| formula | symmetry | system | measured | method | remark | result |
|---|---|---|---|---|---|---|
| AgSn5Te6 | C2/m | - | - | r2SCAN+rVV10 | - | principal component of the electric field gradient at the silver site -0.86 ×10²¹ V/m²; EFG asymmetry parameter η at the Ag site 0.13 |
| InAlS2Se | Cmc21 | under biaxial strain of +3% in the (010) plane | - | LMBJ | - | m_e* 0.38 m₀ |
| ScNiB4 | I4/mmm | - | - | r2SCAN | - | shear modulus μ 119 GPa; E-modulus 299 GPa |
| CaZr2Ir2 | I4/mmm | - | - | r2SCAN | - | plasma energy ħω_p 3.80 eV; v_F,rms 4.20 ×10⁵ m/s; ρλ 15.7 ×10⁻¹⁶ Ω m²; lowest plasma frequency ω_p 3.24 eV; largest principal plasma frequency 4.71 eV; figure of merit ρλ along the optimal transport axis 11.0 ×10⁻¹⁶ Ω m² |
| CuAu2NbTe4 | P-42m | temperature: 600, bands: hse06, carriers: electrons, doping: 19 | - | phonons at Γ and the response to a field (r2SCAN) | - | zero-frequency dielectric constant ε(0) given to AMSET 10.2; effective polar phonon energy 12 meV |
| KTaS5 | P21/c | missing K atom, 4e site at (0.35, 0.64, 0.93), most favorable growth conditions for the defect | - | r2SCAN with HSE06 band edges | further charges may be stable | defect formation energy of the +1 charge state for E_F at the valence band edge 0.35 eV; defect formation energy of the -1 charge state for E_F at the valence band edge 1.41 eV |
| NaBi(SeO4)2 | C2/m | - | - | r2SCAN | - | effective mass of electrons along the crystallographic b axis 0.38 m₀; electron effective mass at 12° from c* 1.1 m₀; m_e* (12° from [100]) 1.4 m₀ |
| Ta3Mo3N4 | Amm2 | - | - | PBEsol | - | crystal density 12.93 g/cm^3; ΔE vs. competing phases 48 meV/atom; density of states at the Fermi level 0.31 per eV per atom |
| FrReBr6 | C2/c | - | - | r2SCAN+rVV10 | - | magnetization 0.092 T; DOS spin polarization at E_F 100 % |
| AlN | - | Hf substituting for Al neighboring Si substituting for Al | - | PBE0 | - | complex binding energy for (Hf_Al-Si_Al) (q = +2) formed from Hf_Al (q = +1) + Si_Al (q = +1) (positive means attraction) -0.50 eV; complex binding energy for (Hf_Al-Si_Al) (q = +1) formed from Hf_Al (q = 0) + Si_Al (q = +1) (positive means attraction) 0.12 eV; complex binding energy for (Hf_Al-Si_Al) (q = 0) formed from Hf_Al (q = -1) + Si_Al (q = +1) (positive means attraction) 0.92 eV |
| PaHSeBr | R3m | - | - | r2SCAN+rVV10 | - | reflectance at 450 nm 27 %; reflectance at 550 nm 23 %; reflectance at 633 nm 20 %; reflectance at 650 nm 19 % |
| Mg5Ag4Zn | P4/mmm | - | - | r2SCAN | - | average Bader volume per Mg atom 6.3 Å^3; average Bader volume per Ag atom 29.8 Å^3; average Bader volume per Zn atom 28.1 Å^3 |
| ilmenite-type MgGeO3 | - | - | highest zone-centre phonon = 719 cm⁻¹ (powder, 293 K, Raman spectroscopy) | r2SCAN | without LO-TO splitting | top zone-centre optical mode 714 1/cm |
| LaInTe2 | Amm2 | at 300 K | - | r2SCAN+rVV10 | - | a-axis κ_ph within one 100 nm crystallite 1.4 W m-1 K-1; intragrain lattice thermal conductivity along b for a grain size of 100 nm 1.6 W m-1 K-1; lattice thermal conductivity along the c axis within a single 100 nm grain 0.64 W m-1 K-1 |
| W2CoB2 | Immm | - | - | r2SCAN | - | principal component of the electric field gradient at the boron site -0.49 ×10²¹ V/m²; EFG asymmetry parameter η at the B site 0.94; B NQCC (absolute value) 0.480 MHz; highest B NQR frequency 0.273 MHz |
| NiRuIr2 | Pmmm | - | - | r2SCAN | - | average Bader volume per Ni atom 9.8 Å^3; average Bader volume per Ru atom 12.7 Å^3; average Bader volume per Ir atom 15.1 Å^3 |